HSE06, corrected for spin-orbit coupling run on Cs2HgSe2 [Pbam, orthorhombic] finished: calculated band gap = 2.69 eV; vs measured: band gap 2.9 eV (powder, diffuse reflectance)
HSE run on Na6MgS4 [P63mc, hexagonal] finished: calculated least direct gap = 3.56 eV, calculated band gap with spin-orbit coupling = 3.56 eV
GGA-PBEsol run on MgPb3S2SeTe [I4mm, tetragonal] finished: median energy of the optical transitions = 2.704 eV
r²SCAN run on Na2Cu2ThS4 [C2/m, monoclinic] finished: volume = 20.9 Å³/atom
r²SCAN run on Mn5Pd4Au [P4/mmm] finished: net magnetic moment = 0.00 μB/atom
r²SCAN shifted to the HSE06 gap run on Li3Rh2NpSe6 [C2/m, monoclinic] finished: refractive index at long wavelengths = 3.34, electronic permittivity = 11.2, refractive index at 589 nm = 3.31, birefringence at long wavelengths = 0.484, birefringence at 589 nm = 0.515, onset of direct absorption at 1 per μm = 1.35 eV
r²SCAN+rVV10 run on C6H8MnN10O2 [Aea2] finished: Neel temperature = 8.2 K, mean field temperature = 19 K, Curie Weiss temperature = -19 K, magnon bandwidth = 2.0 meV, fastest magnon speed = 1.4 km/s
HSE run on YbPb [P4/mmm, tetragonal], (110) slab, slab thickness = 7.5 Å finished: calculated band gap = 0.00 eV
GGA-PBEsol run on LiNi2 [Fd-3m, cubic] (remark: without LO-TO splitting) finished: highest zone-center phonon frequency = 407 cm-1
r²SCAN run on Sr2ZnGa5 [Cmcm, orthorhombic] finished: field gradient Vzz (Zn) = 7.77 ×10²¹ V/m², field gradient's asymmetry (Zn) = 0.57, quadrupole coupling size (Zn) = 22.9 MHz, highest NQR line (Zn) = 6.51 MHz
r²SCAN run on VBO4 [I-4, tetragonal] finished: mean Bader basin volume (V) = 7.7 Å³, mean Bader basin volume (B) = 1.1 Å³, mean Bader basin volume (O) = 17.2 Å³
r²SCAN run on YPd5Al2 [I4/mmm] finished: unscreened plasma energy of free electrons = 4.08 eV, least unscreened plasma energy over polarisations = 3.23 eV, sunlight absorbed by an opaque piece = 46 %, daylight through a 10 nm film = 26 %, width of hyperbolic range = 0.00 eV, mean interband ε2 from 800 to 2500 nm = 26
r²SCAN run on L10 MnIr [P4/mmm, tetragonal], T = 300 K finished: frequency below which heat is carried (50%) = 82 cm-1, frequency below which heat is carried (90%) = 154 cm-1
r²SCAN run on Zr8Ta [I4/mmm, tetragonal] finished: electrons outside the atoms per formula unit = 0.03
r²SCAN run on C13H16N4O5 [Cc] finished: r2SCAN gap without the coupling = 3.15 eV
r²SCAN run on AlPO4-31 [R-3], (02-21) surface, ending in half a plane of O over O, half a plane of O and O, from the bulk band edges finished: surface electron affinity = 3.01 eV
r²SCAN run on YPd2Si2 [I4/mmm, tetragonal], neutral V_Y, Y-rich limit finished: formation energy = 4.65 eV
r²SCAN run on LaZrSbO6 [P312] finished: isochoric specific heat at 298 K = 0.386 J/(g K)
HSE run on SrGa2O4 [C2] finished: calculated band gap = 4.66 eV; vs measured: SrGa2O4 (phase not stated): optical gap 4.7 eV (optical absorption)
r²SCAN with HSE06 band edges run on PtSiSb [Pbca, orthorhombic], Se_Sb finished: transition level above valence band (+1/0) = 0.38 eV, transition level below conduction band (+1/0) = 0.01 eV
r²SCAN+rVV10 run on Tl5Se2Cl [P4/ncc, tetragonal] finished: distance to the next valence band = 0.45 eV
r²SCAN+rVV10 run on tetragonal Ti5Si4(001) on a hexagonal VB2(10-12) substrate finished: work of separation = 3.79 J/m², shortest distance across = 2.03 Å, contact potential = -0.25 eV
HSE06, on the structure from r²SCAN run on TlGdTi2O6 [Cmc21] finished: electronic permittivity = 5.18
r²SCAN run on Li2TaNbO4 [P-6m2, hexagonal], T = 600 K finished: median speed (heat carriers along the best direction) = 3.3 km/s, median lifetime (heat carriers along the best direction) = 2.2 ps